Calculated properties

formula & space group & case & experimental value & functional & result \\
\hline
monoclinic TiWAs₄ & Cm, #8 & - & - & r²SCAN & Ti 3d PDOS at E_F (states/eV/Ti atom) 0.13; W 5d PDOS at E_F (states/eV/W atom) 0.067; As 4s PDOS at E_F (states/eV/As atom) 0.002; As 4p PDOS at E_F (states/eV/As atom) 0.029 \\
tetragonal Mg₃NbAu₄ & P4/mmm, #123 & - & - & PBEsol & formation enthalpy -0.5 eV/atom \\
B3 beryllium monosulfide & - & P substituting for S & - & HSE06 & donor level (1+/0) above E_v 0.44 eV; donor level (1+/0) below E_c 3.65 eV; acceptor level (0/1−) above E_v 1.39 eV; acceptor level (0/1−) below E_c 2.70 eV \\
orthorhombic ZrTi₄Ni₂ & Cmmm, #65 & - & - & r²SCAN & bare intraband plasma frequency ħω_p 3.67 eV; lowest principal unscreened plasma frequency 2.56 eV; energy of the lowest-lying plasmon 12.35 eV; −Re(ε)/Im(ε) at a wavelength of 633 nm 0.21; solar absorptivity of the opaque material 39 %; visible light transmittance of a 10 nm film 20 % \\
cubic Lu₂Si₂O₇ (lutetium disilicate) & Fd3̄m, #227 & - & Lu2Si2O7 (beta (type C), C2/m): Young's modulus = 198 GPa (ceramic, 300 K, nanoindentation) & MACE-MPA-0 (machine-learned potential) & shear modulus (VRH average) 119.8 GPa; E_Hill 305.1 GPa; elastic modulus C11 429.6 GPa; elastic modulus C12 121.3 GPa; elastic modulus C44 101.1 GPa; ν_H 0.273 \\
triclinic TiSnF₆ & P1, #1 & - & - & r²SCAN & ε_∞ (r2SCAN) 2.89 \\
trigonal In₆N₄PAs & P3m1, #156 & biaxially strained by +2% in the (0001) plane, cell otherwise fixed & - & r²SCAN & average in-plane normal stress (+ tensile, − compressive) 3.985 GPa \\
Rb2NaRh3F12 & R-3m & - & - & r²SCAN & hull distance 31 meV per atom; cohesion energy 3.89 eV/atom; density 4.22 g/cc \\